We ran r²SCAN on Ba2 Pd1 Si3 Zn4 [P-4m2] and found that its permittivity at 633 nm (ε1) is 9.8 and its permittivity at 633 nm (ε2) is 21.

We ran HSE on the point defect Ta$_\text{Zr}$ (site 2 of 2) in O12 Y4 Zr3 [P-1] (1 in 6) and found that its substitution energy is 3.22 eV.

When the point defect Mn$_\text{Sc}$ in S3 Sc1 U1 [Cmcm] (1 in 6) is calculated with r²SCAN, the density of states within about 0.4 eV of the Fermi level is 0.559 states/eV per atom, the spin polarisation near the Fermi level is 90.06 %, the net spin moment of the cell is 21.7 μB and the largest spin moment on one atom is 4.247 μB.

When Y4SiPTe2 [P2/m] is calculated with r²SCAN+rVV10, the elastic constant (C44) is 60.8 GPa, the elastic constant (C55) is 59.8 GPa, the elastic constant (C66) is 50.0 GPa, the elastic constant (C15) is -19.0 GPa, the elastic constant (C25) is 19.6 GPa and the elastic constant (C35) is 0.6 GPa.

When Cu1 Ga2 Li4 S8 Sb1 [P-42m] is calculated with r²SCAN+rVV10, the magnetic moment is 0.00 μB per atom.

When the point defect Al$_\text{Sn}$ in O5 Sn1 W1 [C2] (1 in 4) is calculated with HSE (remark: doubtful: it includes the strain energy of another functional's geometry), the substitution energy is -1.63 eV.

We ran r²SCAN on Zr5GaSn3 [P63/mcm] and found that its rms displacement at 298 K (Zr, c) is 0.072 Å, its rms displacement at 298 K (Zr, perpendicular to c) is 0.072 Å, its rms displacement at 298 K (Ga, c) is 0.081 Å, its rms displacement at 298 K (Ga, perpendicular to c) is 0.074 Å, its rms displacement at 298 K (Sn, c) is 0.080 Å and its rms displacement at 298 K (Sn, perpendicular to c) is 0.070 Å.

We ran SCAN on Ca2 Sr1 Te3 [P-3m1] and found that its electron effective mass is 0.36 electron masses.

We ran r²SCAN+rVV10 on Br3 Cd1 Rb1 [Pnma] and found that its bulk over shear modulus is 2.07, its longitudinal sound speed is 2.79 km/s, its transverse sound speed is 1.51 km/s, its mean sound speed is 1.69 km/s, its Debye temperature is 160 K and its minimum lattice thermal conductivity is 0.33 W/(m K).

When Na [Im-3m] is calculated with rev-vdW-DF2, the volume is 36.3 Å³ per atom. When it is measured, the volume is 37.98 Å³/atom (78 K, diffraction).

When Lu2 O7 Si2 [C2/m] (at 3 GPa) is calculated with r²SCAN+D3(BJ)-ATM, the electron effective mass is 0.49 electron masses.

We ran r²SCAN+U shifted to the HSE06 gap on Ba1 Co1 O5 Te1 [C2/c] and found that its refractive index at long wavelengths is 1.92, its electronic permittivity is 3.68, its refractive index at 589 nm is 1.97, its birefringence at long wavelengths is 0.063, its birefringence at 589 nm is 0.071 and its Abbe number is 24.

When Al1 Pt3 Zn2 [P-3m1] is calculated with r²SCAN, the field gradient Vzz (Zn) is -0.33 ×10²¹ V/m², the field gradient's asymmetry (Zn) is 0.00, the quadrupole coupling size (Zn) is 0.969 MHz, the highest NQR line (Zn) is 0.291 MHz, the field gradient Vzz (Al) is 0.51 ×10²¹ V/m² and the field gradient's asymmetry (Al) is 0.00.

We ran r²SCAN on As1 Hf1 Pd1 [P-62m] and found that its resistivity rise at 300 K is 0.35 % per K, its resistivity at 77 K is 28 μΩ cm, its resistivity of 8nm wire along best of three axes at 300 K is 120 μΩ cm, its current weighted mean free path at 300 K is 1.9 nm, its Drude lifetime at 300 K is 4.9 fs and its electronic thermal conductivity by Wiedemann Franz at 300 K is 5.4 W/(m K).

We ran HSE on MoRh [P2/m] and found that its formation energy is -0.22 eV per atom.

We ran r²SCAN+rVV10 on a film of tetragonal YSi$_{2}$(001) on cubic CdS(110) and found that its shortest distance across is 2.54 Å and its interface dipole is -0.190 eV.

We ran r²SCAN+rVV10 on C$_{30}$H$_{2}$F$_{20}$O$_{4}$Pt [P-1] and found that its volume is 11.7 Å³ per atom.

When Bi2 Ca1 Hf1 O6 [R3] is calculated with r²SCAN, the mean phonon frequency (Ca) is 245 cm-1, the mean phonon frequency (Bi) is 99 cm-1, the mean phonon frequency (Hf) is 155 cm-1 and the mean phonon frequency (O) is 372 cm-1.

We ran r²SCAN on Al1 O2 Pd1 [R-3m] and found that its formation energy is -2.23 eV per atom.

When As1 Fr2 Tl1 [Amm2] is calculated with r²SCAN+rVV10, the nearest neighbours (Tl–As) is 2.79 Å and the nearest neighbours (Fr–As) is 3.79 Å.

When KLi6IrO6 [R-3m] is calculated with r²SCAN, the rms displacement along one axis at 298 K (K) is 0.122 Å, the rms displacement along one axis at 298 K (Li) is 0.099 Å, the rms displacement along one axis at 298 K (Ir) is 0.058 Å and the rms displacement along one axis at 298 K (O) is 0.080 Å.

When Pd2 Rh1 Se2 [Ibam] is calculated with r²SCAN, the mean Bader basin volume (Pd) is 16.8 Å³, the mean Bader basin volume (Rh) is 14.9 Å³ and the mean Bader basin volume (Se) is 18.4 Å³.

When Ba6 Br5 Ga1 [C2/m] is calculated with r²SCAN+rVV10, the theoretical band gap is 0.00 eV.

When Si2 Sn1 Y6 [Immm] is calculated with r²SCAN, the theoretical band gap is 0.00 eV.

We ran r²SCAN on La1 Se2 [Immm] (+2.25% biaxial strain in the (010) plane, other dimensions held) (remark: without LO-TO splitting) and found that its highest zone-center phonon is 288 cm⁻¹.

We ran r²SCAN on Ba3 Ca1 Sn3 [Cmcm] and found that its field gradient Vzz (Ca) is 6.62 ×10²¹ V/m², its field gradient's asymmetry (Ca) is 0.04, its quadrupole coupling size (Ca) is 6.53 MHz and its highest NQR line (Ca) is 1.40 MHz.

When Ba1 La1 Mn1 Se3 [Cmcm] is calculated with r²SCAN+rVV10, the states at the Fermi level is 0.41 per eV per atom.

When amorphous Mg0.7Hf0.3O1.3 on Si is calculated with r²SCAN with hybrid band edges (remark: a learned potential made the glass; this method failed its lab check), the electron barrier is 1.671 eV and the hole barrier is 3.21 eV.

When Cd1 Pb3 S6 Sn2 [Pm] (at 6 GPa) is calculated with BLYP, the volume is 25.0 Å³ per atom.

We ran r²SCAN on O6 Sr1 V2 [Pnma] and found that its volume is 12.5 Å³ per atom. As measured, O6 Sr1 V2 (Pnma) has a volume of 12.49 Å³/atom (diffraction).

When InO [I4/mmm] is calculated with r²SCAN+SOC, the undoped Seebeck coefficient (600 K) is -332 μV/K and the undoped Seebeck coefficient (900 K) is -229 μV/K.

We ran HSE12 on the (001) surface of La2Au4Ag3 [Fmmm] (21.7 Å film) (remark: doubtful: it includes the strain energy of another functional's geometry) and found that its surface energy is 0.84 J/m².